DFT results

Ca3NdPd4 (P4/mmm); HSE06; average DOS within approximately ±0.2 eV of the Fermi level: 0.640 states/eV per atom; DOS spin polarization near E$_{F}$: -49.10 %; maximum local spin moment: 0.826 μB
PtNb$_{6}$Ta (Amm2); r2SCAN; ε$_{2}$ at 0.5 eV excluding the intraband (Drude) term: 129; ε$_{2}$ at 0.75 eV excluding the intraband (Drude) term: 105; ε$_{2}$ at 1 eV excluding the intraband (Drude) term: 86; ε$_{2}$ at 1.25 eV excluding the intraband (Drude) term: 57; ε$_{2}$ at 1.5 eV excluding the intraband (Drude) term: 40; ε$_{2}$ at 2 eV excluding the intraband (Drude) term: 26
C$_{12}$H$_{24}$CuN$_{10}$O$_{8}$ (P-1); r²SCAN+rVV10; distance to the convex hull: 197 meV/atom; cohesive energy: 4.45 eV per atom; crystal density: 1.72 g/cm3
GaPdBa, (110)-cut slab, around 10 Å in thickness, indices relative to the ordered structure's axes, outermost Ba exchanged for Ca; r2SCAN; theoretical energy band gap: 0.00 eV
SnAu$_{2}$Te$_{2}$S (Cmc2$_{1}$); r²SCAN+rVV10; enthalpy of formation: -0.05 eV per atom
FeMnZr (Imma); r2SCAN; unscreened free-carrier plasma energy ħω_p: 3.31 eV; smallest principal value of unscreened ħω_p: 3.17 eV; lowest volume plasmon energy E$_{p}$: 9.47 eV; solar absorptance α$_{s}$ (opaque): 41 %; VLT (10 nm film): 17 %; hyperbolic window width: 0.00 eV
In$_{4}$NAs$_{2}$Sb (P3m1); r²SCAN+SOC; average DOS within approximately ±0.2 eV of the Fermi level: 0.097 states/eV per atom
PdAgCaF$_{6}$ (C2/c); r2SCAN (remark: Some of its fitted couplings may be false, so none of these values can be relied on); Curie–Weiss temperature: 6.1 K
IrSnS$_{4}$ (P2/m); r²SCAN+rVV10; stiffness coefficient c$_{11}$: 167 GPa; stiffness coefficient c$_{12}$: 58.0 GPa; stiffness coefficient c$_{13}$: 17.7 GPa; stiffness coefficient c$_{22}$: 148 GPa; stiffness coefficient c$_{23}$: 27.7 GPa; stiffness coefficient c$_{33}$: 54.7 GPa
Bi$_{2}$Sb$_{2}$S$_{3}$Te$_{3}$ (R-3m); HSE06+D3(BJ); enthalpy of formation: -0.29 eV per atom
InAlB2P4 (P3m1), -3% biaxial strain in the (0001) plane; r2SCAN; unit-cell edge length a: 3.471 Å; c-axis length: 12.39 Å; crystal density: 3.690 g/cm3; mean NN distance: 2.113 Å; distance from boron to the closest atom in its first coordination shell: 1.957 Å; maximum distance from B to its first-shell neighbors: 2.099 Å
zinc-blende InP (F-43m); r²SCAN+rVV10; orientation-averaged linear CTE (100 K): 0.8 ppm/K; orientation-averaged linear CTE (200 K): 3.4 ppm/K; orientation-averaged linear CTE (300 K): 4.3 ppm/K; orientation-averaged linear CTE (400 K): 4.7 ppm/K; orientation-averaged linear CTE (500 K): 4.9 ppm/K; orientation-averaged linear CTE (700 K): 5.1 ppm/K; vs experiment: linear thermal expansion coefficient = 4.6 10⁻⁶/K (300 K)
Li$_{2}$NaAsS$_{4}$ (Pmn2$_{1}$); r²SCAN shifted to the HSE06 gap; direct absorption onset at α = 1 μm⁻¹: 3.70 eV; theoretical E$_{onset}$ − E$_{g}$: 0.34 eV; direct absorption onset at α = 10 μm⁻¹: 4.04 eV; direct-transition absorption coefficient α(589 nm): 0.00 per μm; photovoltaic efficiency limit of a 0.5 μm film from direct optical transitions: 0.6 %
Pt$_{2}$Co$_{8}$WMo (Pmn2$_{1}$), 2/2 superlattice; PBEsol+DMFT; largest long-lived d-shell local moment in the paramagnetic state: 0.558 μB; largest unscreened (instantaneous) d-shell local moment: 1.821 μB; mass enhancement m*/m: 1.774
AuPdNiSc (I-4m2); r2SCAN; average volume of scandium atoms by Bader partitioning: 9.9 Å3; average volume of nickel atoms by Bader partitioning: 13.8 Å3; average volume of palladium atoms by Bader partitioning: 17.8 Å3; average volume of gold atoms by Bader partitioning: 20.1 Å3
cubic cesium cadmium trichloride (Pm-3m); r²SCAN+rVV10; shear modulus G: 18.5 GPa; Young's modulus of elasticity: 47.9 GPa; negative ratio of transverse to axial strain: 0.29; crystal density: 4.11 g/cm3; bulk modulus B: 38.5 GPa; universal anisotropy index (5G_V/G$_{R}$ + K$_{V}$/K$_{R}$ − 6): 0.20; vs experiment: CsCdCl3 (P63/mmc): density = 3.96 g/cm³ (single crystal, measured density)
TiFeAsO$_{6}$ (P-31c); r²SCAN+U; largest on-site spin moment (sphere-integrated): 4.09 μB; mean spin-splitting energy over the uppermost 1 eV of the occupied bands: 0.030 eV; mean spin splitting ⟨ΔE$_{s}$⟩ of the empty bands (lowest 1 eV): 0.010 eV; energy by which the best altermagnetic configuration is favored over the best non-altermagnetic one: 5.9 meV per magnetic atom
C15 Cr2Zr (Fd-3m); PBEsol+DMFT; largest long-lived d-shell local moment in the paramagnetic state: 0.194 μB; largest unscreened (instantaneous) d-shell local moment: 2.058 μB; mass enhancement m*/m: 1.240
CuPdBaP$_{2}$ (I-4m2); r2SCAN; unscreened free-carrier plasma energy ħω_p: 4.07 eV; smallest principal value of unscreened ħω_p: 4.00 eV; lowest volume plasmon energy E$_{p}$: 13.92 eV; solar absorptance α$_{s}$ (opaque): 55 %; VLT (10 nm film): 41 %; hyperbolic window width: 0.00 eV
K2TiCl2I4 (C2/m), on the lattice of K2HfCl2I4; HSE06; theoretical lowest direct band-gap energy E$_{dir}$: 1.901 eV
Sr(OH)$_{2}$·H$_{2}$O (Pmc2$_{1}$); r²SCAN+rVV10 shifted to the HSE06 gap; direct absorption onset at α = 1 μm⁻¹: 6.46 eV; theoretical E$_{onset}$ − E$_{g}$: 0.13 eV; direct absorption onset at α = 10 μm⁻¹: 7.71 eV; direct-transition absorption coefficient α(589 nm): 0.00 per μm; photovoltaic efficiency limit of a 0.5 μm film from direct optical transitions: 0.0 %
NiPS$_{4}$ (P-1); r²SCAN+rVV10; specific heat capacity at constant volume c$_{V}$ (T = 298 K): 0.578 kJ/(kg K)
NiMgSrH$_{4}$ (P2$_{1}$3), $\mathrm{V_{H}}$ center, 4a position, fractional coordinates 0.93, 0.93, 0.93, equilibrated with the crystal's decomposition phases; r²SCAN with HSE06 band edges (remark: further charges may be stable); formation energy with the Fermi level at midgap: 0.84 eV
ZnMg$_{2}$Se$_{2}$S (P2$_{1}$); r²SCANh; theoretical energy band gap: 3.71 eV